crystal, space group, case, theory, remark, result, expt.
Zr2CdN, Cmcm, -, r2SCAN meta-GGA, -, N(E) within ~0.2 eV of E_F 0.466 states/eV per atom; modulus of rigidity (Hill average) 82.09 GPa; Young's modulus E in the Hill approximation 204.1 GPa; polycrystalline Poisson's ratio ν (Hill average) 0.243; longitudinal sound velocity v_l (polycrystalline) 5.668 km s⁻¹; aggregate shear-wave velocity V_S 3.301 km s⁻¹, -
trigonal TiCo2NiSi5, P3m1, -, r2SCAN meta-GGA, -, N(E) within ~0.2 eV of E_F 0.345 states/eV per atom, -
tetragonal Sc3Zr (1 1 0), P4/mmm, 6.8-Å-thick slab, DFT (PBEsol), -, N(E) within ~0.2 eV of E_F 2.204 states/eV per atom, -
trigonal Pt2Si3, P-3m1, lattice fixed to that of Pt2Al3, PBEsol+SOC, -, N(E) within ~0.2 eV of E_F 0.436 states/eV per atom, -
TaCo3, I4/mmm, -, HSEsol, "doubtful: a missing or small moment may come from starting with too little spin, or none", N(E) within ~0.2 eV of E_F 0.434 states/eV per atom, -
rhombohedral InB4P5, R3m, -, TM, -, N(E) within ~0.2 eV of E_F 0.148 states/eV per atom, -
tetragonal SrRh2B2N, I4/mmm, -, HSE06 hybrid DFT, -, N(E) within ~0.2 eV of E_F 0.138 states/eV per atom; modulus of rigidity (Hill average) 71.88 GPa; Young's modulus E in the Hill approximation 191.4 GPa; second-order elastic constant C11 234.7 GPa; second-order elastic constant C12 190.5 GPa; second-order elastic constant C13 125.0 GPa, -
AsSb2Se4, R-3m, -, DFT-LDA, -, N(E) within ~0.2 eV of E_F 0.404 states/eV per atom, -
trigonal RuNi2Al3, P-3m1, +0.75% equibiaxial strain in (11-20), DFT-LDA, -, N(E) within ~0.2 eV of E_F 0.510 states/eV per atom, -
tetragonal Ni2TaAl, P4/mmm, -, DFT (PBEsol), -, N(E) within ~0.2 eV of E_F 0.658 states/eV per atom; Fermi velocity averaged over the Fermi surface 4.657 10⁵ m/s; modulus of rigidity (Hill average) 84.34 GPa; Young's modulus E in the Hill approximation 221.8 GPa; second-order elastic constant C11 266.9 GPa; second-order elastic constant C12 167.0 GPa, -
tetragonal Pt4Mn3Fe, I4/mmm, lattice fixed to that of Ni4Mn3Fe, DFT (PBEsol), -, N(E) within ~0.2 eV of E_F 1.233 states/eV per atom; degree of spin polarisation around E_F 20.24 %; modulus of rigidity (Hill average) 166.9 GPa; Young's modulus E in the Hill approximation 449.6 GPa; second-order elastic constant C11 624.4 GPa; second-order elastic constant C12 428.1 GPa, -
Ni3In2Bi, P6/mmm, -, r2SCAN meta-GGA, -, N(E) within ~0.2 eV of E_F 0.678 states/eV per atom, -
RhRu, Pm-3m, on the lattice of RhAl, rVV10, -, N(E) within ~0.2 eV of E_F 2.192 states/eV per atom; Fermi velocity averaged over the Fermi surface 2.964 10⁵ m/s, -
monoclinic Y3Co2Sn3, C2/m, -0.75% equibiaxial strain in (001), DFT (PBEsol), -, N(E) within ~0.2 eV of E_F 0.661 states/eV per atom; ΔE vs. the undeformed cell 1.467 meV/atom; average in-plane stress (tensile positive) -1.381 GPa, -
hexagonal Mn3Ge, P63/mmc, -1.2% equibiaxial strain in (11-20), r2SCAN+rVV10, -, N(E) within ~0.2 eV of E_F 0.676 states/eV per atom; degree of spin polarisation around E_F -17.06 %; largest atomic spin magnetic moment 3.487 μ_B, "unstrained Mn3Ge (hexagonal, breathing kagome, P63/mmc): ordered moment 2.2 μB (for Mn, 10 K, polarized neutron diffraction)"
rhombohedral Sc4PdNi2Cu, R-3m, +0.5% equibiaxial strain in (10-10), HSE06 hybrid DFT, -, N(E) within ~0.2 eV of E_F 0.474 states/eV per atom; ΔE vs. the undeformed cell 0.457 meV/atom; average in-plane stress (tensile positive) 0.855 GPa, -